BaVP (barium vanadium phosphide) (P4/nmm) was studied in r2SCAN+rVV10, where its convex hull distance ΔE_hull equals 92 meV/atom, its cohesive energy per atom equals 4.51 eV/atom, its density of states at the Fermi level equals 0.17 per eV per atom, its unrenormalised electronic heat capacity coefficient equals 1.17 mJ/(mol K²) and its crystal density equals 4.55 g/cm^3.
Within r2SCAN, EuZnOSe (P63mc) is found to have a convex hull distance ΔE_hull of 20 meV/atom, a cohesive energy per atom of 4.25 eV/atom, a density of states at the Fermi level of 0.14 per eV per atom, an unrenormalised electronic heat capacity coefficient of 1.32 mJ/(mol K²) and a crystal density of 6.44 g/cm^3.
Y₃Sb (yttrium antimonide) (P4₂/n) was studied in r2SCAN+rVV10, where its convex hull distance ΔE_hull equals 11 meV/atom, its cohesive energy per atom equals 4.69 eV/atom, its density of states at the Fermi level equals 0.74 per eV per atom, its unrenormalised electronic heat capacity coefficient equals 7.04 mJ/(mol K²), its crystal density equals 5.43 g/cm^3 and its formation energy E_f calculated with spin–orbit coupling (SOC) equals -0.733 eV/atom.
Within PBEsol+DMFT, infinite-layer SrCuO₂ (P4/mmm) (+1.2% uniaxial strain along [110]) is found to have a Sommerfeld constant of 2.676 mJ/(mol K²).
Within r2SCAN, NiGaCr₄S₈ (nickel gallium chromium sulfide) (F4̄3m) is found to have a S_vib at 50 K of 17 J/(mol K), a S_vib at 100 K of 77 J/(mol K), a S_vib at 200 K of 220 J/(mol K), a S_vib at 298 K of 333 J/(mol K), a S_vib at 600 K of 560 J/(mol K) and a S_vib at 1000 K of 735 J/(mol K).
Al₂SSe₂ (Imm2) was studied in r2SCAN, where its lowest optical-branch frequency at the BZ center (negative for an imaginary mode) equals 95.82 cm-1, its average linear CTE at 300 K equals 8.307 ppm/K, its Grüneisen parameter at 300 K equals 0.526, its Cp(300 K) equals 109.85 J/(mol K) and its entropy at 298.15 K equals 143.35 J/(mol K).
Ce4N2Se3 (C2/c) was studied in r2SCAN, where its convex hull distance ΔE_hull equals 0.0 meV/atom, its cohesive energy per atom equals 5.75 eV/atom, its density of states at the Fermi level equals 0.18 per eV per atom, its unrenormalised electronic heat capacity coefficient equals 3.78 mJ/(mol K²) and its crystal density equals 6.26 g/cm^3.
BaPdSn2Si (I4mm) was studied in r2SCAN, where its convex hull distance ΔE_hull equals 45 meV/atom, its cohesive energy per atom equals 4.05 eV/atom, its density of states at the Fermi level equals 0.32 per eV per atom, its unrenormalised electronic heat capacity coefficient equals 3.75 mJ/(mol K²), its crystal density equals 6.89 g/cm^3 and its formation energy E_f calculated with spin–orbit coupling (SOC) equals -0.588 eV/atom.
Within PBEsol+DMFT, a (100)-oriented surface of SrCuRhSb₂ (strontium copper rhodium antimonide) (P4/nmm) (6.8 Å film) is found to have a Sommerfeld constant of 8.290 mJ/(mol K²).
Within r2SCAN, the Cu-Au-Zn compound Cu₂Au₄Zn₃ (C2/m) is found to have a convex hull distance ΔE_hull of 18 meV/atom, a cohesive energy per atom of 3.03 eV/atom, a density of states at the Fermi level of 0.26 per eV per atom, an unrenormalised electronic heat capacity coefficient of 5.49 mJ/(mol K²), a crystal density of 13.66 g/cm^3 and a formation energy E_f calculated with spin–orbit coupling (SOC) of -0.164 eV/atom.
L12 VPt₃ was studied in r2SCAN, where its convex hull distance ΔE_hull equals 0.0 meV/atom, its cohesive energy per atom equals 5.95 eV/atom, its density of states at the Fermi level equals 0.95 per eV per atom, its unrenormalised electronic heat capacity coefficient equals 8.96 mJ/(mol K²), its crystal density equals 17.83 g/cm^3 and its formation energy E_f calculated with spin–orbit coupling (SOC) equals -0.509 eV/atom. Measurements on VPt3 (I4/mmm) find a formation enthalpy of -110 kJ/mol, or -0.284 eV/atom (direct synthesis calorimetry at 1473 K).
the Ru-Ir-Co compound Ru₃Ir₃Co (R3m) was studied in PBEsol+DMFT, where its Sommerfeld constant equals 25.928 mJ/(mol K²).
Within r2SCAN, Mn (elemental manganese) (P6₃/mmc) is found to have a convex hull distance ΔE_hull of 135 meV/atom, a cohesive energy per atom of 3.09 eV/atom, a density of states at the Fermi level of 0.78 per eV per atom, an unrenormalised electronic heat capacity coefficient of 1.84 mJ/(mol K²) and a crystal density of 6.77 g/cm^3. Measurements on Mn (I-43m) find a cohesive energy of 2.98 eV per atom. Measurements on Mn (complex cubic, I-43m) find a density of 7300 kg/m³, or 7.3 g/cm³ (293 K). Measurements on Mn (phase not stated) find a Sommerfeld coefficient of 13.8 mJ/(mol K²) (2 to 4 K).
MnAl6 (Cmcm) (-1.5% uniaxial strain along [001]) was studied in PBEsol+DMFT, where its Sommerfeld constant equals 5.502 mJ/(mol K²).
PtAuBi4 (P21/c) was studied in r2SCAN+rVV10, where its convex hull distance ΔE_hull equals 8 meV/atom, its cohesive energy per atom equals 3.48 eV/atom, its density of states at the Fermi level equals 0.50 per eV per atom, its unrenormalised electronic heat capacity coefficient equals 7.02 mJ/(mol K²), its crystal density equals 12.75 g/cm^3 and its formation energy E_f calculated with spin–orbit coupling (SOC) equals -0.085 eV/atom.
Within r2SCAN, the Ca-Mg-Ag compound Ca₃Mg₂Ag₄ (C2/m) is found to have a convex hull distance ΔE_hull of 28 meV/atom, a cohesive energy per atom of 2.59 eV/atom, a density of states at the Fermi level of 0.51 per eV per atom, an unrenormalised electronic heat capacity coefficient of 10.89 mJ/(mol K²) and a crystal density of 4.43 g/cm^3.
Within r2SCAN, the Pt-Ag-Zn compound PtAg₂Zn₅ (I4/mmm) is found to have a convex hull distance ΔE_hull of 31 meV/atom, a cohesive energy per atom of 2.56 eV/atom, a density of states at the Fermi level of 0.25 per eV per atom, an unrenormalised electronic heat capacity coefficient of 4.72 mJ/(mol K²), a crystal density of 10.38 g/cm^3 and a formation energy E_f calculated with spin–orbit coupling (SOC) of -0.207 eV/atom.
C6H14Cl4N4 (Pnnm) was studied in r2SCAN+rVV10, where its constant-volume heat capacity at 50 K equals 59 J/(mol K), its constant-volume heat capacity at 100 K equals 129 J/(mol K), its constant-volume heat capacity at 200 K equals 216 J/(mol K), its constant-volume heat capacity at 298 K equals 274 J/(mol K), its constant-volume heat capacity at 600 K equals 420 J/(mol K) and its constant-volume heat capacity at 1000 K equals 532 J/(mol K).
Within PBEsol+DMFT, a (100)-oriented surface of Rh-Ni compound RhNi₄ (I4/m) (8.4 Å film) is found to have a Sommerfeld constant of 80.40 mJ/(mol K²).
GdPd₅As (gadolinium palladium arsenide) (P4/mmm) was studied in r2SCAN, where its convex hull distance ΔE_hull equals 0.0 meV/atom, its cohesive energy per atom equals 4.60 eV/atom, its density of states at the Fermi level equals 0.36 per eV per atom, its unrenormalised electronic heat capacity coefficient equals 5.88 mJ/(mol K²) and its crystal density equals 10.61 g/cm^3.
the Sr-Zn-Al compound SrZn₂Al₅ (Immm) was studied in r2SCAN, where its convex hull distance ΔE_hull equals 41 meV/atom, its cohesive energy per atom equals 3.01 eV/atom, its density of states at the Fermi level equals 0.24 per eV per atom, its unrenormalised electronic heat capacity coefficient equals 4.48 mJ/(mol K²) and its crystal density equals 3.84 g/cm^3.
Within PBEsol+DMFT, Ba₃RuSb₂O₆ (P3̄m1) is found to have a Sommerfeld constant of 6.82 mJ/(mol K²).
Within r2SCAN, Co₄P amorphous alloy (remark: a learned potential made the glass) is found to have a vibrational entropy at 300 K of 3.33 k_B per atom and an E_ZPE of 41.1 meV/atom.
the Ni-Zn compound Ni₃Zn₅ (Cmmm) was studied in r2SCAN, where its convex hull distance ΔE_hull equals 33 meV/atom, its cohesive energy per atom equals 2.86 eV/atom, its density of states at the Fermi level equals 0.41 per eV per atom, its unrenormalised electronic heat capacity coefficient equals 7.76 mJ/(mol K²) and its crystal density equals 8.63 g/cm^3.